Computed values

indium(II) sulfide (InS) [R3m]; r2SCAN+rVV10; S_vib at 50 K: 10.6 J/(mol K); S_vib at 100 K: 26.2 J/(mol K); S_vib at 200 K: 51.2 J/(mol K); S_vib at 298 K: 68.8 J/(mol K); S_vib at 600 K: 102.2 J/(mol K); S_vib at 1000 K: 127.4 J/(mol K) [experiment: InS (Pnnm): standard entropy 67 J/(mol K) (298.15 K)]
α-elemental gallium (Ga); DFT (r2SCAN); S_vib at 50 K: 5.8 J/(mol K); S_vib at 100 K: 15.7 J/(mol K); S_vib at 200 K: 30.2 J/(mol K); S_vib at 298 K: 39.6 J/(mol K); S_vib at 600 K: 56.7 J/(mol K); S_vib at 1000 K: 69.3 J/(mol K) [experiment: standard entropy 40.8 J/(mol K) (298.15 K, evaluated compilation)]
CH2HgN5 [P2_1/c]; r2SCAN+rVV10; S_vib at 50 K: 25.2 J/(mol K); S_vib at 100 K: 56.7 J/(mol K); S_vib at 200 K: 106.2 J/(mol K); S_vib at 298 K: 144.0 J/(mol K); S_vib at 600 K: 237.6 J/(mol K); S_vib at 1000 K: 326.7 J/(mol K)
kyanite (Al2SiO5); DFT (r2SCAN); S_vib at 50 K: 0.8 J/(mol K); S_vib at 100 K: 8.8 J/(mol K); S_vib at 200 K: 43.2 J/(mol K); S_vib at 298 K: 83.2 J/(mol K); S_vib at 600 K: 188.0 J/(mol K); S_vib at 1000 K: 280.8 J/(mol K) [experiment: standard entropy 82.3 J/(mol K) (kyanite, 298 K, adiabatic calorimetry)]